crystal & symmetry & case & functional & remark & result & measured \\
\hline
Ga1 Rb1 S4 Zn2 & #15 & P substituting for S (P$_{\mathrm{S}}$) & the study of a defect (r²SCAN, against HSE06's band edges, with one trapped carrier's self-interaction removed) & - & energy of formation of the defect with the Fermi energy at the gap centre, in the growth limit that favours it 1.15 eV; acceptor-related emission peak energy 1.65 eV & - \\
Ba1 Sn19 Sr3 Zn4 & #160 & - & r2SCAN & - & atomic volume 30.6 Å³/atom & - \\
Mo3 Nb1 S1 Se7 & #156 & - & OFR2 & - & density of states within about 0.4 eV of the Fermi energy 0.233 states/eV per atom & - \\
monoclinic ZrO2 & P21/c & Cu on Zr's site, in the growth that favours it most & r²SCAN with HSE06 band edges & - & defect formation energy with E$_F$ halfway between the VBM and CBM 1.30 eV & - \\
Co2 Sc6 Si1 & #189 & - & r2SCAN & - & weight gain in the first step of magnesium uptake 5.8 % & - \\
Y12Cu5Al & Immm & - & r2SCAN & - & V$_{zz}$ at the Al nucleus -1.01 ×10²¹ V/m²; (V$_{xx}$ − V$_{yy}$)/V$_{zz}$ at the Al site 0.85; size of the Al NMR quadrupolar coupling C$_Q$ 3.57 MHz; highest zero-field quadrupole resonance frequency of the Al nuclei 0.966 MHz & - \\
Ni2 Rh1 Ti1 & #123 & - & r2SCAN & - & net magnetization 0.18 Bohr magnetons per atom & - \\
As2 Cl3 P1 Sr6 & #12 & - & r²SCAN+rVV10 & - & formation energy from the elements -1.99 eV/atom & - \\
diamond-cubic Ge & - & substitutional Lu (Lu$_{\mathrm{Ge}}$) & r²SCAN, against HSE06's band edges & - & position of the defect's donor level below E$_{CBM}$ 0.59 eV; acceptor ionization energy 0.18 eV; distance of the deepest charge transition level from the closer band edge 0.18 eV & - \\
S1 Te2 Zn3 & #21 & -2.25% biaxial strain in the (001) plane & r2SCAN & - & strain energy E$_s$ 8.300 meV atom⁻¹; mean in-plane stress σ$_∥$ (positive = tensile) -2.544 GPa & - \\
Ag2SnTeS2 & Imm2 & Fe on Sn's site, in the growth that favours it most & r²SCAN+rVV10 with HSE06 band edges & further charges may be stable & defect formation energy with E$_F$ halfway between the VBM and CBM 0.82 eV & - \\
Ca1 Mg3 O4 & #47 & - & r2SCAN & - & Ca-projected mean phonon frequency 298 cm-1; Mg-projected mean phonon frequency 307 cm-1; O-projected mean phonon frequency 405 cm-1 & - \\
stannite Ag$_2$CdSnSe$_4$ & - & - & r²SCAN + SOC & The undoped crystal's own electrons and holes change the coefficient by 10 μV/K or more up to 10¹⁸ per cm³ at 300 K, up to 10¹⁹ at 600 K and up to 10²⁰ at 900 K, and the second set's often at heavier doping and lower temperature too. Those values, of which some even have their sign reversed, hang on the gap, and on giving electrons and holes the same relaxation time. r2SCAN usually makes a gap too narrow. HSE06 gives these bands a gap of 0.65 eV & Seebeck coefficient along a at zero doping and T = 300 K -195 μV/K; Seebeck coefficient along a at zero doping and T = 600 K -106 μV/K; Seebeck coefficient along a at zero doping and T = 900 K -76 μV/K; S$_c$ (undoped, 300 K) -193 μV/K; S$_c$ (undoped, 600 K) -113 μV/K; S$_c$ (undoped, 900 K) -92 μV/K & - \\
orthorhombic perovskite NaMnF$_3$ & - & - & LDA & - & atomic volume 11.7 Å³/atom & volume = 12.76 Å³/atom (diffraction) \\
Sn2 Ti3 Zr3 & #187 & 1 + 1 superlattice & PBEsol+DMFT & - & highest long-lived on-site d-electron moment in the paramagnetic (PM) phase 0.323 μB; max. d-shell μ$_{inst}$ 1.691 μB; quasiparticle mass enhancement factor m*/m$_b$ 1.215 & - \\
RhIrIn2 & P4/mmm & - & r2SCAN & - & V$_{zz}$ at the Rh nucleus -0.11 ×10²¹ V/m²; (V$_{xx}$ − V$_{yy}$)/V$_{zz}$ at the Rh site 0.00; V$_{zz}$ at the In nucleus -3.01 ×10²¹ V/m²; (V$_{xx}$ − V$_{yy}$)/V$_{zz}$ at the In site 0.68; size of the In NMR quadrupolar coupling C$_Q$ 56.2 MHz; highest zero-field quadrupole resonance frequency of the In nuclei 9.01 MHz & - \\
Br3 Pb1 Rb1 & #62 & - & r²SCAN+rVV10 & - & m$_h$* (∥ b) 1.4 m_e; hole effective mass along c 2.1 m_e; hole effective mass along a 2.5 m_e & - \\
Mg2Ni2Ga3 & C2/m & - & r2SCAN & - & calculated band gap 0.00 eV & - \\
PbMg2O4 & R3m & - & r2SCAN & - & net magnetization 0.00 Bohr magnetons per atom & - \\
Na1 Nb1 S6 & #9 & - & r2SCAN & - & Na-projected mean phonon frequency 112 cm-1; Nb-projected mean phonon frequency 216 cm-1; S-projected mean phonon frequency 256 cm-1 & - \\
Pd1 Ru5 Sc6 & #71 & - & r2SCAN & - & electronic density of states at the Fermi level N(E$_F$) 0.51 per eV per atom & - \\
diamond-cubic C & #227 & vacancy-assisted diffusion of substitutional B on C sites, q=-1, unpaired electrons: 2 & HSE06 & - & migration energy (E$_m$) for three-dimensional transport 4.46 eV; energy at the top of the highest solute-atom jump 1.75 eV & - \\
Br5 Cs1 Sn2 & #140 & holes & HSE06 + SOC & - & Seebeck coefficient at 600 K and a carrier concentration of 1e+18 cm⁻³ 764 μV/K; Seebeck coefficient at 600 K and a carrier concentration of 1e+19 cm⁻³ 565 μV/K; Seebeck coefficient at 600 K and a carrier concentration of 1e+20 cm⁻³ 367 μV/K; Seebeck coefficient at 600 K and a carrier concentration of 1e+21 cm⁻³ 170 μV/K & - \\
B2 O4 Yb1 & #60 & at 300 K & r2SCAN & - & cubic anharmonicity of the forces at classical thermal amplitudes as a percentage of the harmonic term 14; percent of lattice heat conduction due to interband phonon tunneling 6 & - \\